Laboratory data

compound	value (experimental) [kJ/mol]
AlNi3 (Pm-3m, polycrystal, 1512 K): Partial molar enthalpy of mixing of Ni in γ'-(Ni,Pt)3Al with 10.0 at.% Pt replacing Ni (24.2 at.% Al) at 1512 K, per mole of Ni, relative to pure solid Ni; positive is endothermic	6.7
Pt (Fm-3m): Partial molar excess Gibbs energy (not enthalpy) of Fe at infinite dilution in solid fcc Pt, RT ln(gamma_Fe) per mole of Fe relative to pure Fe metal, at 1200-1400 degC; Margules parameter fitted to measured Fe activities; negative means dissolving is more favourable than ideal	-138